Calculated properties

zinc-blende GaSb (F-43m), (001) biaxial strain, ε = +1% by DFT (PBEsol) → bulk modulus B 49 GPa; vs experiment: unstrained GaSb (F-43m): bulk modulus 57 GPa
RbNa2SbS4 (I-42m) by DFT (PBE) → bulk modulus B 19 GPa
cubic ZnBe3Te4 (P-43m) by DFT (PBEsol) → bulk modulus B 58 GPa
CdHgSe2 (P-4m2) by DFT (LDA) → bulk modulus B 58 GPa
rock-salt MgS (Fm-3m) by DFT (LDA) → bulk modulus B 83 GPa; vs experiment: bulk modulus 78.9 GPa
tetragonal Sr4H4BrCl3 (I4mm) by DFT (PBEsol) → bulk modulus B 42 GPa
Ti2TaRu3 (P4/mmm) by PET-OMat-S (machine-learned potential) → bulk modulus B 218 GPa
antifluorite Mg2Ge, under an applied pressure of 3 GPa by DFT (PBEsol) → bulk modulus B 65 GPa; vs experiment: Mg2Ge (Fm-3m) at ambient pressure: bulk modulus 54.6 GPa (single crystal, from measured single-crystal elastic constants)
orthorhombic PdHfSi (Pnma) by DFT (r2SCAN) → bulk modulus B 181 GPa
orthorhombic AuNiY2 (Amm2) by DFT (r2SCAN) → bulk modulus B 87 GPa
SrOs2Al2B (P4/mmm) by DFT (r2SCAN) → bulk modulus B 131 GPa
tetragonal TaTiN2 (I41/amd) by DFT (r2SCAN) → bulk modulus B 326 GPa
L12 Pt3Zn (Pm-3m) by DFT (PBEsol) → bulk modulus B 247 GPa
cubic CaCl2 (Fm-3m) by PET-OMAD-S+D3(BJ) (machine-learned potential) → bulk modulus B 45 GPa
Ga3NAs2 (I-4m2) by DFT (PBEsol) → bulk modulus B 90 GPa
YGa2 (P6/mmm) by DFT (PBEsol) → bulk modulus B 82 GPa